Simulation summary

Q: What does r²SCANh give for In1 La4 S9 Sb1 (P41212, no. 92) (using the r²SCAN-relaxed structure)?
A: The theoretical Eg (direct) is 3.26 eV.
In the lab, it shows an optical gap of 2.07 eV.

Task: estimate the MS2 result for Pb2 Pd2 S1 Se1 (Pc, no. 7) (2:2 superlattice).
Answer: density of states within about 0.4 eV of the Fermi energy 0.287 states/eV per atom

Q: What does r²SCAN+rVV10 give for PtTeS/PtS2 bilayer?
A: The areal binding energy is 15.3 meV/Å^2, the interlayer spacing is 3.25 Å and the interface dipole energy is 0.125 eV.

Task: estimate the HSE06+D3 result for As2 Se3 V3 (P1, no. 1).
Answer: largest atomic magnetic moment 2.34 Bohr magnetons, μ0M 0.00 T and min(E_non-FM) − EFM -99 meV per magnetic atom

Task: estimate the r²SCAN+U result for a substitutionally disordered alloy of Mg0.75Co0.25F2 (P42/mnm, no. 136).
Answer: ΔH_mix 2.1 meV/atom, mixing enthalpy interaction parameter 0.034 eV per shared site, calculated density 3.55 g/cm^3 and volume in excess of the Vegard's law prediction 0.2 %

Q: What does r2SCAN give for the (001) surface plane of Cu1 Ga3 La1 (I4mm, no. 107) (Cu termination above 2 Ga)?
A: The work function Φ is 4.48 eV.

Task: estimate the PBEsol result for B2 RuAl (Pm-3m, no. 221) (-1.2% uniaxial strain parallel to [001]).
Answer: density of states within about 0.2 eV of the Fermi energy 0.772 states/eV per atom, Fermi-surface average of vF 5.695 10⁵ m/s, free-carrier plasma energy averaged over all directions 7.942 eV, free-carrier plasma energy in the ab plane 7.919 eV, free-carrier plasma energy in the c direction 7.989 eV and ρ0λ averaged over transport directions 5.462 10⁻¹⁶ Ω m²

Task: estimate the r2SCAN result for Hf1 O8 Sr6 (Fm-3m, no. 225).
Answer: electron effective mass m* 0.52 m_e

Task: estimate the r²SCAN+rVV10 result for a bcc Nb(110)/zircon-type HfSiO4(110) stack.
Answer: shortest interatomic distance across the interface 2.29 Å and interface dipole potential 0.52 eV

Task: estimate the r2SCAN result for the 99Ru Mössbauer spectrum of K2RuW3O12 (R-3m).
Answer: Ru isomer shift relative to Ru metal -0.19 mm/s, Ru quadrupole interaction eQV_zz 1.47 mm/s, ruthenium electric field gradient (Vzz) 18.9 ×10²¹ V/m² and EFG asymmetry parameter η at the Ru site 0.10

Task: estimate the r²SCAN + spin-orbit coupling result for Al2 Co3 Ir2 Ti1 (P-4m2, no. 115).
Answer: orbital magnetic moment of iridium with spins along the a axis 0.020 Bohr magnetons

Q: What does PET-OMat-S (machine-learned potential) give for Ge3 Pt2 Ti1 (Pm, no. 6) (remark: without LO-TO splitting)?
A: The maximum zone-center phonon frequency (no LO-TO splitting) is 299 cm⁻¹.

Task: estimate the r²SCAN with HSE06 band edges result for the point defect O_i in Ba2 Nb2 O7 (Cmc21, no. 36) (optimal growth conditions for forming the defect) (remark: further charges may be stable).
Answer: formation energy (EF = Eg/2) 2.25 eV

Task: estimate the r2SCAN result for Y2CoMn3O8 (Pm).
Answer: magnetization M 0.00 μB/atom

Q: What does r2SCAN give for Au1 Ca2 Pd4 Sb3 (P-4m2, no. 115)?
A: The volume is 21.8 Å³ per atom.

Task: estimate the r2SCAN result for Al3 Co2 Cu1 Zr3 (P-62m, no. 189).
Answer: G 86.6 GPa, modulus of elasticity 215 GPa, transverse contraction ratio 0.24, calculated density 6.16 g/cm^3, bulk modulus (K) 137 GPa and elastic anisotropy (universal index) 0.48

Task: estimate the WC result for Cu2 Mo1 (Fd-3m, no. 227).
Answer: formation energy from the elements 0.20 eV per atom

Task: estimate the optB86b-vdW result for L21 Pd2ZrIn.
Answer: formation energy from the elements -0.72 eV per atom

Q: What does r²SCAN+rVV10 give for Ag1 In1 Te4 Zn2 (I-42m, no. 121)?
A: The mean force-constant self-term for Ag is 58 N/m, the mean force-constant self-term for Zn is 79 N/m, the mean force-constant self-term for In is 121 N/m and the mean force-constant self-term for Te is 117 N/m.

Q: What does r2SCAN give for As1 Ba1 Cu1 O1 Sr1 (Pm, no. 6)?
A: The polycrystalline shear wave velocity is 2.454 km/s and the Debye temperature (elastic) is 286.1 K.

Q: What does r2SCAN give for Hf2 Ni1 P2 (P63/mmc, no. 194)?
A: The absorption cross section per unit volume of a small sphere in water from 400 to 700 nm is 14 μm²/μm³ and the absorption cross section per unit volume of a small sphere in water from 700 to 1350 nm is 4.5 μm²/μm³.

Task: estimate the r²SCAN+U result for Ga2 Ge1 O5 (Pmmn, no. 59).
Answer: calculated density 5.71 g/cm^3
In the lab, Ga2 Ge1 O5 (Pnnm) shows a density of 4.98 g/cm³.

Q: What does r2SCAN give for NiIr5 (Cmmm)?
A: The μ0M is 0.20 T and the spin polarization ratio at the Fermi level is 17 %.

Task: estimate the r2SCAN result for Cr1 N1 Pt1 Ti2 (P4/mmm, no. 123).
Answer: slope of ln(magnetic moment) vs. ln(volume) 1.12 and bulk modulus (K) 205 GPa

Task: estimate the HSE06 result for CaCrO4 (I41/amd).
Answer: theoretical band gap 3.68 eV

Task: estimate the r²SCAN+rVV10 result for Cd3Te2S (P3m1).
Answer: magnetization M 0.00 μB/atom

Q: What does r2SCAN give for Ti4VH10 (I4/m)?
A: The imaginary part of the dielectric constant due to interband transitions at 0.5 eV is 55, the imaginary part of the dielectric constant due to interband transitions at 0.75 eV is 41, the imaginary part of the dielectric constant due to interband transitions at 1 eV is 30, the imaginary part of the dielectric constant due to interband transitions at 1.25 eV is 28, the imaginary part of the dielectric constant due to interband transitions at 1.5 eV is 23 and the imaginary part of the dielectric constant due to interband transitions at 2 eV is 17.

Task: estimate the r²SCAN+rVV10 shifted to the HSE06 gap result for CsCaIrCl6 (P312).
Answer: RI (long-wavelength limit) 1.72, electronic dielectric constant 2.96, refractive index at a wavelength of 589 nm 1.75, long-wavelength birefringence 0.001, Δn at 589 nm 0.003 and Abbe number (νd) 32

Task: estimate the r2SCAN result for a substitutionally disordered alloy of Cu0.375Zn0.625WO4 (P2/c, no. 13).
Answer: formation energy from the elements -2.00 eV per atom

Task: estimate the r2SCAN result for Ce1 Li2 P2 (P-3m1, no. 164).
Answer: ωLO,max 410 cm⁻¹

Q: What does r²SCAN+U give for perovskite YTiO3?
A: The magnetization M is 0.20 μB/atom.
Experimentally, YTiO3 (Pnma) has a saturation moment per atom of 0.16 μB (orthorhombic GdFeO3-type perovskite, single crystal, magnetometry).

Task: estimate the PBEsol result for the (100) surface plane of Ag5 Br1 F4 (I4/m, no. 87) (thickness t = 3.9 Å).
Answer: surface IP 5.62 eV